Computed values

Calculations on Hf2ZrNiPd3As4 [Pm, no. 6] with r²SCAN yield a nearest neighbours (Ni–As) of 2.40 Å, a nearest neighbours (Pd–As) of 2.45 Å, a nearest neighbours (Zr–As) of 2.64 Å and a nearest neighbours (Hf–As) of 2.70 Å.
With r2SCAN+rVV10, we obtain for Cu2SnO5 [P1, no. 1] a largest atomic moment of 0.58 μB, a magnetisation of 0.09 T and a size of the spin polarisation at Fermi level of 32 %.
With r²SCAN, we obtain for Ca2SeS [P4/nmm] a gap slope with pressure of -43.9 meV/GPa, a calculated gap slope with log volume of 2.46 eV, a calculated least direct gap slope with log volume of 2.46 eV and a hydrostatic bulk modulus of 56.0 GPa.
Calculations on Mg2HfZrRh2Ga2 [Fmm2, no. 42] with BEEF-vdW yield a volume of 17.9 Å³/atom.
With r²SCAN, we obtain for Y2CS [R3m] an energy above hull of 90 meV/atom, a cohesive energy of 6.15 eV/atom and a density of 4.81 g/cm³.
With r2SCAN+rVV10, we obtain for P21/m Ta2Se3(10-1) on Pm-3m RbGeI3(110) a shortest distance across of 3.20 Å and an interface dipole of 0.23 eV.
Calculations on Sc3Pd4Al [I4/mmm, no. 139] with r²SCAN yield an electrons per atom (filled shells, Sc 3d) of 1.7, a band centre from the Fermi level (filled shells, Sc 3d) of -2.63 eV, an electrons per atom (filled shells, Pd 4d) of 9.3, a band centre from the Fermi level (filled shells, Pd 4d) of -3.74 eV, an electrons per atom (filled shells, Al 3p) of 2.5 and a band centre from the Fermi level (filled shells, Al 3p) of -3.18 eV.
Calculations on Ba2RuAlO6 [Fm-3m, no. 225] (+3% shear deformation between [110] and [001]) with PBEsol (remark: not the ground state) yield a density of states within about 0.2 eV of the Fermi level of 0.250 states/eV per atom, a spin polarisation near the Fermi level of 41.44 %, a largest spin moment on one atom of 1.458 μB, an energy relative to the unstrained cell of 4.213 meV/atom and a shear stress of 3.720 GPa.
Calculations on CoTeSe [P213, no. 198] with r²SCAN yield a states at the Fermi level of 0.31 per eV per atom.
Calculations on AuRhGeS4 [Imma] (-0.75% biaxial strain in the (100) plane) with PET-OMat-S (machine-learned potential) yield an energy relative to the unstrained cell of 1.108 meV/atom and a mean in-plane stress, positive in tension of -1.290 GPa.
With r²SCAN, we obtain for YFe6In6 [Immm, no. 71] an energy of formation of -0.06 eV/atom.
As measured, Sr2CrReO6 (Fm-3m) has a bulk modulus of 170 GPa (powder, 295 K, energy-dispersive synchrotron XRD in a diamond anvil cell). With r²SCAN, we obtain for Sr2CrReO6 [Fm-3m] a bulk modulus of 188 GPa.